Computed values

Task: estimate the a hybrid's calculation of manganese's light (HSE06 ΔSCF on r²SCAN+U's structure, scaled to measurement) result for hexagonal magnesium selenide (space group P6$_{3}$/mmc, #194).
Answer: Mn²⁺ emission energy 1.83 eV

Task: estimate the PBEsol result for CsKAgF5 (space group Pmm2) (2 + 2 superlattice).
Answer: E$_{form}$ -2.0 eV/atom

Task: estimate the r²SCAN+U result for tetragonal AgMo$_{2}$O$_{7}$ (space group P$\bar{4}$2$_{1}$m, #113).
Answer: net magnetization 0.0 μ_B/atom

Task: estimate the r2SCAN result for tetragonal MnPd$_{8}$ (space group I4/mmm, #139) (spins antiparallel between neighbouring (110) planes).
Answer: D(E) averaged from about 0.4 eV below to about 0.4 eV above E$_{F}$ 1.122 states/eV per atom and maximum local spin moment 4.282 μB

Q: What does r2SCAN give for Pd12In3Sb (space group P4/mmm)?
A: The σ$_{abs}$/V for a small spherical nanoparticle in water at λ = 400–700 nm is 15 μm²/μm³ and the σ$_{abs}$/V for a small spherical nanoparticle in water at λ = 700–1350 nm is 3.5 μm²/μm³.

Task: estimate the r²SCAN+U result for tetragonal Ba$_{2}$CuOsO$_{6}$ (space group I4/mmm, #139).
Answer: Fermi-level DOS including spin-orbit effects 0.51 per eV per atom

Q: What does derived from VASP (r²SCAN) and from the RPA on formation and cohesion (on r²SCAN's orbitals) give for tetragonal CaCuN (space group P4$_{2}$/mmc, #131)?
A: The ΔE$_{f}$(RPA) − ΔE$_{f}$(DFT) is 0.08 eV/atom.

Task: estimate the HSE06 result for MgBe2H6 (space group Ibam).
Answer: theoretical smallest direct gap 6.28 eV

Q: What does r²SCAN+SOC give for CsNa2VSe4 (space group I-42m)?
A: The depth of the split-off band below the valence-band maximum is 0.19 eV, the spin-orbit-induced spin splitting in the valence band is 8 meV, the spin-splitting coefficient α$_{VB}$ is 0.15 eV Å and the conduction band spin-splitting energy is 0.00 meV.

Task: estimate the r2SCAN result for Sc4CuC2S (space group P-6m2).
Answer: elastic modulus c$_{11}$ 217 GPa, elastic modulus c$_{12}$ 78.4 GPa, elastic modulus c$_{13}$ 60.5 GPa, elastic modulus c$_{33}$ 194 GPa and elastic modulus c$_{44}$ 37.3 GPa

Q: What does PET-OMAD-S (machine-learned potential) give for monoclinic LaAu$_{3}$As$_{2}$ (space group C2/m, #12) (remark: without LO-TO splitting)?
A: The highest Γ-point phonon frequency is 202 cm-1.

Q: What does r²SCAN with HSE06 band edges give for a N monovacancy (VN) in orthorhombic ZnAlON (space group Pmc2$_{1}$, #26) (remark: further charges may be stable)?
A: The free-to-bound emission linewidth at 300 K (electron capture in charge state +3) is 0.62 eV.